Computed values

body-centered cubic tantalum metal
functional: hybrid DFT (HSE06)
isotropic shear modulus: 69.0 GPa
isotropic Young's modulus: 186 GPa
isotropic Poisson's ratio: 0.348
elastic constant C11: 275 GPa
elastic constant C12: 169 GPa
elastic constant C13: 169 GPa
measured: shear modulus = 70.5 GPa (polycrystal, 293 K, technically pure, vacuum-arc melted), Young's modulus = 185 GPa (bcc), Poisson's ratio = 0.342 (bcc), C11 = 260.23 GPa (cubic, single crystal, 298 K), C12 = 157.4 GPa (single crystal, 300 K, adiabatic)

rutile zinc difluoride
functional: r2SCANh
isotropic shear modulus: 38.7 GPa
isotropic Young's modulus: 105 GPa
isotropic Poisson's ratio: 0.354
elastic constant C11: 136 GPa
elastic constant C12: 108 GPa
elastic constant C13: 98.7 GPa
measured: shear modulus = 39.4 GPa, Poisson's ratio = 0.341 (rutile, 298 K, Hill average of single-crystal constants, ultrasonic pulse), C11 = 125.5 GPa, C12 = 91.8 GPa, C13 = 83 GPa

cubic MnO₄V₂
functional: BLYP
isotropic shear modulus: 36.4 GPa
isotropic Young's modulus: 102 GPa
isotropic Poisson's ratio: 0.393
elastic constant C11: 192 GPa
elastic constant C12: 142 GPa
elastic constant C13: 142 GPa

barium sulfate (space group Pnma)
functional: DFT-PBE
isotropic shear modulus: 10.4 GPa
isotropic Young's modulus: 29.3 GPa
isotropic Poisson's ratio: 0.402
elastic constant C11: 82.1 GPa
elastic constant C12: 40.6 GPa
elastic constant C13: 33.8 GPa
measured: shear modulus = 22.8 GPa (barite), Young's modulus = 57.8 GPa (barite, polycrystal, natural massive barite), Poisson's ratio = 0.33 (barite, isotropic polycrystalline average)

zinc-blende InP (space group F-43m)
functional: RPBE
isotropic shear modulus: 30.6 GPa
isotropic Young's modulus: 77.2 GPa
isotropic Poisson's ratio: 0.263
elastic constant C11: 81.5 GPa
elastic constant C12: 40.8 GPa
elastic constant C13: 40.8 GPa
measured: shear modulus = 36.5 GPa (zincblende, isotropic polycrystal average), Young's modulus = 89 GPa, Poisson's ratio = 0.37 (zincblende, single crystal, 300 K, stress and strain within (111) plane, derived from measured elastic constants, ultrasound velocity), C11 = 102.2 GPa (zinc blende, 300 K), C12 = 57.6 GPa (single crystal, 298 K)

L12 FeNi₃ (space group Pm3̄m)
functional: r2SCANh
isotropic shear modulus: 103 GPa
isotropic Young's modulus: 264 GPa
isotropic Poisson's ratio: 0.276
elastic constant C11: 280 GPa
elastic constant C12: 154 GPa
elastic constant C13: 154 GPa
measured: C11 = 246 GPa (298 K), C12 = 148 GPa (298 K)

rock-salt RbCl (space group Fm-3m)
functional: revPBE+D3
isotropic shear modulus: 7.29 GPa
isotropic Young's modulus: 18.6 GPa
isotropic Poisson's ratio: 0.278
elastic constant C11: 34.8 GPa
elastic constant C12: 3.5 GPa
elastic constant C13: 3.5 GPa
measured: shear modulus = 7.64 GPa (rock salt, 300 K, Hill average of single-crystal elastic constants, ultrasonic pulse), Young's modulus = 19 GPa (polycrystal, 298 K), Poisson's ratio = 0.298 (NaCl structure, polycrystal, 298 K, Voigt-Reuss-Hill average of single-crystal constants, from single-crystal elastic constants), C11 = 36.1 GPa (single crystal, 300 K), C12 = 6.2 GPa (single crystal, 300 K)

spinel ZFO (space group Fd3̄m)
functional: HSE06+D3
isotropic shear modulus: 78.9 GPa
isotropic Young's modulus: 208 GPa
isotropic Poisson's ratio: 0.320
elastic constant C11: 265 GPa
elastic constant C12: 157 GPa
elastic constant C13: 157 GPa
measured: shear modulus = 62.5 GPa (single crystal, Hill average of ultrasonic elastic constants of Watanabe et al.), C11 = 250.5 GPa (ultrasonic phase comparison), C12 = 140.8 GPa (single crystal, ultrasonic)

B4 zinc(II) oxide
functional: RPBE
isotropic shear modulus: 41.7 GPa
isotropic Young's modulus: 112 GPa
isotropic Poisson's ratio: 0.340
elastic constant C11: 176 GPa
elastic constant C12: 93.8 GPa
elastic constant C13: 80.2 GPa
measured: shear modulus = 44.2 GPa, Young's modulus = 123.5 GPa (polycrystal, 298 K), Poisson's ratio = 0.358 (hexagonal, 293 K, polycrystal average from single-crystal data), C11 = 209.7 GPa (single crystal, 300 K), C12 = 117.7 GPa (wurtzite, 298 K), C13 = 105.1 GPa (zincite, single crystal, 298 K)

α-aluminum oxide (space group R3̄c)
functional: rev-vdW-DF2
isotropic shear modulus: 153 GPa
isotropic Young's modulus: 378 GPa
isotropic Poisson's ratio: 0.236
elastic constant C11: 464 GPa
elastic constant C12: 152 GPa
elastic constant C13: 113 GPa
measured: shear modulus = 159 GPa (ceramic, 99.9% pure, sintered, sonic), Young's modulus = 380 GPa (corundum, synthetic), Poisson's ratio = 0.26 (FP alumina fiber), C11 = 496 GPa (α, single crystal), C12 = 163 GPa (sapphire, single crystal), C13 = 117.2 GPa (sapphire, single crystal)

diiron phosphide (space group P6̄2m)
functional: hybrid DFT (HSE06)
isotropic shear modulus: 67.1 GPa
isotropic Young's modulus: 167 GPa
isotropic Poisson's ratio: 0.249

cyanospinel mercuric potassium cyanide
functional: DFT-PBEsol
isotropic shear modulus: 3.32 GPa
isotropic Young's modulus: 9.32 GPa
isotropic Poisson's ratio: 0.403
elastic constant C11: 22.0 GPa
elastic constant C12: 13.1 GPa
elastic constant C13: 13.1 GPa

cobalt triphosphide skutterudite
functional: revPBE
isotropic shear modulus: 114 GPa
isotropic Young's modulus: 271 GPa
isotropic Poisson's ratio: 0.185
elastic constant C11: 305 GPa
elastic constant C12: 62.5 GPa
elastic constant C13: 62.5 GPa

NiSO4·H2O (space group C2/c)
functional: revPBE
isotropic shear modulus: 30.6 GPa
isotropic Young's modulus: 76.8 GPa
isotropic Poisson's ratio: 0.257
elastic constant C11: 123 GPa
elastic constant C12: 53.5 GPa
elastic constant C13: 27.2 GPa

sillenite Bi₁₂GeO₂₀
functional: rev-vdW-DF2
isotropic shear modulus: 33.1 GPa
isotropic Young's modulus: 83.8 GPa
isotropic Poisson's ratio: 0.264
elastic constant C11: 122 GPa
elastic constant C12: 27.6 GPa
elastic constant C13: 27.6 GPa
measured: shear modulus = 32 GPa, Young's modulus = 82 GPa, Poisson's ratio = 0.28, C11 = 128 GPa (single crystal, constant electric field), C12 = 30.5 GPa (single crystal, 300 K)

rock-salt KBr (space group Fm-3m)
functional: rVV10
isotropic shear modulus: 8.85 GPa
isotropic Young's modulus: 22.8 GPa
isotropic Poisson's ratio: 0.287
elastic constant C11: 44.5 GPa
elastic constant C12: 4.4 GPa
elastic constant C13: 4.4 GPa
measured: shear modulus = 7.2 GPa (rocksalt), Young's modulus = 27 GPa, Poisson's ratio = 0.282 (isotropic average of measured elastic constants), C11 = 34.68 GPa (cubic, single crystal, 298 K), C12 = 5.8 GPa (cubic, single crystal, 298 K)

cesium-I
functional: HSE06+D3
isotropic shear modulus: 0.858 GPa
isotropic Young's modulus: 2.29 GPa
isotropic Poisson's ratio: 0.334
elastic constant C11: 2.7 GPa
elastic constant C12: 2.1 GPa
elastic constant C13: 2.1 GPa
measured: shear modulus = 0.67 GPa (bcc, 298 K, annealed), Young's modulus = 1.7 GPa, Poisson's ratio = 0.295, C11 = 2.45 GPa (0 K), C12 = 2.1 GPa (bcc, 298 K)